1. RbCrF4 in C2/c: r²SCAN+U mean atomic volume 14.8 A^3/atom
2. Sr4Ir4Ga2SiGe in I4mm: DFT (r2SCAN) mean atomic volume 23.3 A^3/atom
3. Hg-1212 (HgCu2CaBa2O6): DFT (r2SCAN) mean atomic volume 15.9 A^3/atom
4. RuMn3Sc2Si4 in C222: DFT-PBEsol (remark: doubtful: it relaxed to a cell whose proportions differ from the given one's by over 8%) mean atomic volume 14.5 A^3/atom
5. Cu7Ru2 in Immm: DFT-PBEsol mean atomic volume 11.9 A^3/atom
6. AlIn4P4Sb in Imm2, -3% biaxial strain in the (001) plane: GFN1-xTB (tight binding) mean atomic volume 25.9 A^3/atom
7. LaRhAsO in P4/nmm: DFT (r2SCAN) mean atomic volume 18.3 A^3/atom
8. Sc4AsTeSeS in Imma, Imma order with 50% unlike pairs: DFT (r2SCAN) mean atomic volume 20.9 A^3/atom
9. SnIn4Au3Ba2 in P-4m2: DFT (r2SCAN) mean atomic volume 27.1 A^3/atom
10. Ba4AsO6 in R-3c: hybrid DFT (HSE06) mean atomic volume 17.8 A^3/atom
11. Co2UN2 in P4mm: DFT (r2SCAN) mean atomic volume 11.9 A^3/atom
12. MnEuSbF in Pmmn, at 3 GPa: DFT-PBEsol mean atomic volume 18.6 A^3/atom [observed: MnEuSbF (P4/nmm) at ambient pressure: volume = 21.93 Å³/atom (293 K, diffraction)]
13. Pd3NiO4 in Fmmm: r²SCAN+U mean atomic volume 12.1 A^3/atom
14. Sn6Co3Fe2Mn in P2/m: DFT (r2SCAN) mean atomic volume 18.1 A^3/atom
15. Cu4NiIr in P4/mmm: HSEsol+SOC mean atomic volume 11.7 A^3/atom
16. Bi2InAc in P4/mmm: r²SCAN+rVV10 mean atomic volume 31.5 A^3/atom